At the r²SCAN+rVV10 level, rhombohedral Cs₄HoY₃Se₈ (R3̄m) shows an electron effective mass m* of 0.48 m_0.
At the Tersoff (force field) level, trigonal ZnO (P3m1) (-1.2% (0001) biaxial strain) (remark: without LO-TO splitting) shows a top zone-centre optical mode of 675 cm^-1. In the lab, unstrained ZnO (P63mc) shows a highest zone-centre phonon of 551.7 cm⁻¹ (single crystal, 10 K, inelastic neutron scattering).
At the r²SCAN + SOC level, tetragonal BaSrSeF₂ (P4mm) shows a valence-band spin splitting Δ_v of 0.00 meV, a conduction-electron spin splitting of 0.00 meV and a conduction-band spin-splitting constant α of 0.08 eV Å.
According to HSE06, the point defect Cuᵢ in glassy O₆₆.₆₇Te₃₃.₃₃ (remark: this method failed its lab check; a learned potential made the glass; the carrier often lies away from the defect) has a standard deviation of the (+3/+2) trap level above E_V among sites of 0.51 eV and a standard deviation of the (+3/+1) trap level above E_V among sites of 0.21 eV.
According to HSE06, the point defect Ni_C (2-fold site) in alpha-Mg₂C₃ (1 out of 24) has a substitutional energy of 3.83 eV.
At the r²SCAN+rVV10 level, triclinic C₇H₄N₃OTl (P1̄) shows a calculated E_g of 1.95 eV.
At the r2SCAN level, rhombohedral La₄Ni₂InB₆ (R3̄m) shows an average volume per atom of 15.9 Å³ per atom.
At the r2SCAN level, rhombohedral Rb₂CaP₂O₆ (R3̄m) (T/K = 600) shows a κ_L of 1.3 W m⁻¹ K⁻¹, an isotopically pure lattice thermal conductivity of 1.3 W m⁻¹ K⁻¹, a lattice thermal conductivity at a grain size of 100 nm of 1.2 W m⁻¹ K⁻¹, a lattice thermal diffusivity of 0.53 mm²/s, a volumetric heat capacity at constant volume of 2.38 MJ/(m³ K) and a mode-heat-capacity-weighted average anharmonic linewidth as a percentage of frequency of 6.5.